DFT results

MnNiTaTi (F-43m), +1% biaxial strain in the (001) plane, other dimensions held; PET-MAD-S 1.6 (machine-learned potential); lowest optical phonon at the zone centre (negative if imaginary): 85.73 cm⁻¹
MnThSe3 (Cmcm); DFT (r2SCAN) (remark: without LO-TO splitting); highest zone-center phonon: 242 cm⁻¹
H8Pu2Sr (C2/m); hybrid DFT (HSE06); calculated least direct gap: 2.78 eV
InTi2V (P4/mmm); DFT (r2SCAN); log moment slope with log volume: 1.98; hydrostatic bulk modulus: 112 GPa
INd3S8Si2 (C2/c), at 600 K; DFT (r2SCAN); median free path (heat carriers): 8.6 nm; median speed (heat carriers): 2.2 km/s; median lifetime (heat carriers): 3.9 ps
CuO6OsYb2 (C2/m); r²SCAN+U; field gradient Vzz (Cu): -9.67 ×10²¹ V/m²; field gradient's asymmetry (Cu): 0.13; quadrupole coupling size (Cu): 51.4 MHz; highest NQR line (Cu): 25.8 MHz
BrClSr2Te (C2/m); r²SCAN+rVV10; hole mass (along b): 0.39 m_e; hole mass (along c): 3.8 m_e
Ir2Ni2Pt (I4/mmm); DFT (r2SCAN); ratio of the second-greatest to the greatest of the three principal plasma energies: 1; share of sunlight that a flat surface absorbs: 23 %; transmittance of daylight through a film 10 nm thick: 14 %; plasmonic quality −ε1/ε2 at 633 nm: 0.92; reflectance at 633 nm: 77 %; contrast of the reflectance between polarisations at 633 nm: 2 points
AlAs0.754P0.246 (F-43m), random alloy; DFT (r2SCAN); mean nearest neighbour distances (Al–P): 2.39 Å; mean nearest neighbour distances (Al–As): 2.45 Å
Eu2LiO4Sm (Pnma); DFT (r2SCAN); rms displacement along one axis at 0 K (Li): 0.074 Å; rms displacement along one axis at 0 K (Sm): 0.031 Å; rms displacement along one axis at 0 K (Eu): 0.035 Å; rms displacement along one axis at 0 K (O): 0.060 Å
cubic BaBiO3 (Fm-3m); DFT (r2SCAN) (remark: has imaginary modes; may be too low, without LO-TO splitting); highest phonon frequency: 587 cm-1
Y4Co3Ge8 (Pmm2); DFT (r2SCAN); unscreened plasma energy of free electrons: 3.79 eV; least unscreened plasma energy over polarisations: 1.53 eV; lowest plasmon: 16.39 eV; sunlight absorbed by an opaque piece: 48 %; daylight through a 10 nm film: 29 %; width of hyperbolic range: 0.00 eV
C14H10N2OS (Pc); r²SCAN+rVV10; field gradient Vzz (O): 13.1 ×10²¹ V/m²; field gradient's asymmetry (O): 0.38; quadrupole coupling size (O): 8.12 MHz; highest NQR line (O): 2.37 MHz; field gradient Vzz (S): 16.7 ×10²¹ V/m²; field gradient's asymmetry (S): 0.85
Al4As4CdSe (R3m), substitutional Te impurity at the As site (Te_As) (site 1 of 4), 1 in 16; hybrid DFT (HSE06); calculated widest gap near the Fermi level: 2.067 eV; calculated gap between filled and empty levels: 0.000 eV
Al0.3125Ga0.6875As0.5625P0.4375/In0.25Al0.75P on In0.25Al0.75P(001); HSE06 + spin-orbit coupling; electron barrier from the first layer into the second: -0.349 eV; hole barrier from the first layer into the second: 0.538 eV; calculated first layer's gap: 2.01 eV; calculated second layer's gap: 2.20 eV
GaAsO4(01-12) on a trigonal GeO2(10-11) substrate; r²SCAN+rVV10; shortest distance across: 1.78 Å
AuCuRhY (Pmmm); DFT (r2SCAN); reflectance (450 nm): 58 %; reflectance (550 nm): 59 %; reflectance (633 nm): 59 %; reflectance (650 nm): 59 %
AlNiRuZr (F-43m), 99Ru Mössbauer spectrum; DFT (r2SCAN); isomer shift against Ru metal (Ru): -0.14 mm/s; quadrupole coupling (Ru): 0.00 mm/s
CN (Pnnm); DFT (r2SCAN); lowest optical phonon at the zone centre (negative if imaginary): 297.4 cm⁻¹; mean electronic relative permittivity: 5.051; long-wavelength refractive index (mean over directions): 2.248; vs lab value: CN (Pbca): refractive index 1.462 (film, at 670 nm, 100 K, two-laser interferometry)
ordered SrCu2Sn0.5Ge1.5 (P-4m2); DFT (r2SCAN); wavelength (dip in reflectance): 460 nm; reflectance (dip in reflectance): 28 %
La4Sb2Sn (I-42d), 119Sn Mössbauer spectrum; r²SCAN+rVV10; isomer shift against CaSnO3 or SnO2 (Sn): 1.90 mm/s; quadrupole splitting (Sn): -0.29 mm/s; field gradient Vzz (Sn): 3.56 ×10²¹ V/m²; field gradient's asymmetry (Sn): 0.00
monoclinic GaTe (C2/m); phonons at Γ and the response to a field (r²SCAN+rVV10); static permittivity, as AMSET was given it: 10.7; polar phonon's effective energy: 23 meV
amorphous GeSiSe (atomic ratio Ge:Si:Se = 48:12:40); r²SCAN+rVV10 (remark: a learned potential made the glass); density: 4.58 g/cm³
PbSn2Te3 (P-3m1); DFT (r2SCAN); lowest optical phonon at the zone centre (negative if imaginary): -33.53 cm⁻¹